Computed values

According to PBE+D3(BJ), a sheet of NbSnSeS3 (Pm, No. 6) (1-layer) has a cleavage energy of 0.40 J/m².
Measurements on Rb2ThF6 (P-62m) find a volume of 17.29 Å³/atom (diffraction). At the r²SCAN level, Rb2ThF6 (Immm, No. 71) shows a cell volume per atom of 19.4 Å³/atom.
According to GGA-PBEsol, MgCd2ZnS4 (P3m1) (+1% biaxial strain in the (0001) plane) has an ε(0) of 8.9.
According to PBEsol+DMFT at 600 K, paramagnetic, Rb2MnCl5 (Cmcm) (double counting: following, kelvin: 600) has a DMFT band gap in the paramagnetic phase of 1.5 eV, a largest long-time local moment (z component, paramagnetic DMFT) of 4.0 Bohr magnetons and a max. local √⟨m_z²⟩ (DMFT) of 4.12 Bohr magnetons.
In experiments on ReSi2 (I4/mmm), the volume is 12.58 Å³/atom (diffraction). According to GGA-PBE, ReSi2 (I4/mmm) has a cell volume per atom of 13.3 Å³/atom.
At the r2SCAN+rVV10 level, PtClF (P21, No. 4) shows a magnetic moment of 0.00 μB/atom.
According to r2SCAN linear response, Monte Carlo, LaFeN2 (I-42d, No. 122) has a Néel temperature from linear-response theory of 975 K.
According to GGA-PBE, L12 FePd3 (Pm-3m) has a density of 10.58 g/cm³, an energy relative to competing phases of -36 meV/atom, a cohesive energy of the solid of 4.11 eV/atom and a DOS(E_F) of 0.66 per eV per atom.
At the GW (G0W0@PBEsol) level, antifluorite Li2Se (Fm-3m) (+1.5% biaxial strain in the (001) plane) shows a computed direct gap E_g,dir of 4.876 eV.
At the vdW-DF-cx level, ZnIn2Se2S2 (C2, No. 5) shows a magnetic moment of 0.00 μB/atom.
According to PBEsol+DMFT at 600 K, V6O13 (Fmmm, No. 69) has a proportion of states on the magnetic ions at the poorer edge of the DMFT band gap, defined as 0 if the gap is absent or set by a broad band of 0.0 %.
According to r2SCAN+rVV10, Rb3Cu2Ge2Cl13 (Cm, No. 8) has a cell volume per atom of 24.7 Å³/atom.
At the r²SCAN level, B2NAs (P-4m2, No. 115) shows a heat of formation of 0.02 eV/atom.
At the PBEsol, harmonic level, YScPdCu (P4/nmm, No. 129) shows a softest optical mode frequency at q = 0 in GGA-PBEsol (negative if unstable) of 32 cm-1, an ω_max(Γ) (PBEsol, no NAC) of 230 cm-1, a lowest cell-doubling zone-boundary phonon frequency from PBEsol (imaginary frequencies given as negative) of 37 cm-1, a largest imaginary phonon frequency from PBEsol (shown as negative, 0 if none) of 0 cm-1, an upper edge of the PBEsol phonon spectrum of 237 cm-1 and a PBEsol mean phonon frequency ⟨ω⟩ of 123 cm-1.
According to r²SCAN, Ac2Ir2In (P4/mbm, No. 127) has a heat of formation of -0.60 eV/atom.
In the lab, unstrained MgAg (Pm-3m) shows a resistivity of 4.873 μΩ cm. At the r²SCAN level, CsCl-type MgAg (+1.5% (001) biaxial strain) (remark: doubtful: the k-mesh, or the interpolation on it, may be too coarse) shows a softest optical mode frequency at q = 0 (negative if unstable) of 198.8 cm-1, a ρ_ph(300 K) in the ab plane of 3.896 μΩ·cm, a c-axis ρ_e-ph at 300 K of 3.898 μΩ·cm, an electron-phonon coupling parameter of 0.243 and a mean free path l_e of conduction electrons at 300 K of 25.06 nm.
At the r2SCAN+U level, Li4Ni3W2O11 (P1, No. 1) (remark: the magnetic order is undecided) shows a largest atom-resolved magnetic moment of 1.67 Bohr magnetons, a magnetic polarization J of 0.12 T and an energy of the lowest non-ferromagnetic order relative to the ferromagnetic state of -13 meV per magnetic atom.
According to r²SCAN, ScTaO4 (I41md, No. 109) has a heat of formation of -3.45 eV/atom.
According to r2SCAN+rVV10, SrSnI4 (C2/m) has a layer exfoliation energy of 10.3 meV/Å^2.
According to GGA-PBEsol, the (100) surface of NbW2Mo3 (C2/m, No. 12) (film thickness 4.7 Å) has a work function of 4.18 eV.
Experiment gives CuInSe2 (I-42d) a bulk modulus of 75 GPa. According to r²SCAN, chalcopyrite CuInSe2 (I-42d) has a K_0 of 61 GPa.
According to r²SCAN, Pd6In5 (P3m1, No. 156) has a heat of formation of -0.51 eV/atom.
According to HSE, Cs2AgAuCl6 (C2/m, No. 12) has a computed electronic band gap of 2.22 eV.
In experiments on LiI (P63mc), the optical gap is 6.12 eV (film, exciton spectrum). At the HSE06@PBE level, LiI (P63mc) (+4.5% shear strain between [11-20] and [0001]) (remark: doubtful: the cells may differ in a second way, such as a distortion that only some of them made, so their differences needn't come from the stated change) shows a computed electronic band gap of 5.22 eV.
In the lab, CdTiO3 (R-3) shows a highest zone-centre phonon of 694 cm⁻¹ (powder, Raman spectroscopy). At the r²SCAN level, CdTiO3 (Pna21) (remark: without LO-TO splitting) shows a highest Γ-point phonon frequency of 785 cm-1.
Measurements on NaPF6 (Fm-3m) find a volume of 13.79 Å³/atom (diffraction). At the r2SCAN0 level, NaPF6 (Fm-3m, No. 225) shows a cell volume per atom of 14.4 Å³/atom.
At the r²SCAN level, Ba2ScRuO6 (Fm-3m) shows a density of 6.36 g/cm³ and a cohesive energy of the solid of 5.91 eV/atom.
According to GGA-PBE, HfFeSi (Pnma) has a density of 9.96 g/cm³, an energy relative to competing phases of -57 meV/atom, a cohesive energy of the solid of 6.05 eV/atom and a DOS(E_F) of 0.36 per eV per atom.
Experimentally, CsH7O4 (P21/c) has a volume of 10.76 Å³/atom (diffraction). According to r2SCAN+rVV10, CsOH·3H2O (Cm, No. 8) has a cell volume per atom of 9.8 Å³/atom.
At the r2SCAN+rVV10 level, LiCaSb (Pnma) shows a density of 3.86 g/cm³ and a cohesive energy of the solid of 3.32 eV/atom.
According to r²SCAN, ThZrCo4 (R3m) has a cell volume per atom of 15.1 Å³/atom.
According to r2SCAN+rVV10, ordered Na2W0.5Mo1.5O7 (P21, No. 4) has a heat of formation of -2.23 eV/atom.